{"formula": "scheelite-type RbIO4", "xc": "r²SCAN shifted to the HSE06 gap", "long-wavelength refractive index": 1.69, "ε∞": 2.85, "real refractive index (589 nm)": 1.72, "long-wavelength refractive-index anisotropy": 0.006, "birefringence Δn at 589 nm": 0.005, "Abbe value": 34, "experimental value": "refractive index = 1.621 (powder, at 589 nm, along c, grain immersion in white light)"}
{"formula": "Tl2Ni(CN)4", "sg": "P21/c", "xc": "r²SCAN shifted to the HSE06 gap", "long-wavelength refractive index": 1.99, "ε∞": 3.96, "real refractive index (589 nm)": 2.08, "long-wavelength refractive-index anisotropy": 0.074, "birefringence Δn at 589 nm": 0.095, "Abbe value": 14}
{"formula": "GaNa3K6P4", "sg": "P63/mmc", "xc": "r²SCAN+rVV10 shifted to the HSE06 gap", "long-wavelength refractive index": 2.42, "ε∞": 5.85, "real refractive index (589 nm)": 2.86, "long-wavelength refractive-index anisotropy": 0.259, "birefringence Δn at 589 nm": 0.510, "lowest photon energy with direct absorption coefficient α_dir ≥ 1 μm⁻¹ [eV]": 1.88}
{"formula": "Nb2PaRbO8", "sg": "P-3m1", "xc": "r²SCAN shifted to the HSE06 gap", "long-wavelength refractive index": 1.77, "ε∞": 3.14, "real refractive index (589 nm)": 1.80, "long-wavelength refractive-index anisotropy": 0.078, "birefringence Δn at 589 nm": 0.081, "Abbe value": 35}